| crystal | symmetry | functional | result | experiment |
|---|---|---|---|---|
| alpha-MnAs | P63/mmc | r²SCAN | elastic shear modulus 44.5 GPa; modulus of elasticity 110 GPa; Poisson's ratio ν 0.24; ρ_calc 6.22 g/cm³; bulk modulus of elasticity 69.6 GPa; universal anisotropy 0.33 | density = 6.18 g/cm³, bulk modulus = 28.8 GPa (single crystal, Reuss value from compliances measured by Dörfler and Bärner) |
| tetragonal La5Au4In | P4/mmm | r²SCAN | elastic shear modulus 20.6 GPa; modulus of elasticity 55.9 GPa; Poisson's ratio ν 0.36; ρ_calc 9.60 g/cm³; bulk modulus of elasticity 66.8 GPa; universal anisotropy 0.08 | - |
| monoclinic K3ErCl6 | P2_1/c | r2SCAN+rVV10 | elastic shear modulus 9.0 GPa; modulus of elasticity 23.5 GPa; Poisson's ratio ν 0.31; ρ_calc 2.89 g/cm³; bulk modulus of elasticity 20.0 GPa; universal anisotropy 0.15 | - |
| tetragonal MgMn3Ge2 | P4mm | r²SCAN | elastic shear modulus 42 GPa; modulus of elasticity 103 GPa | - |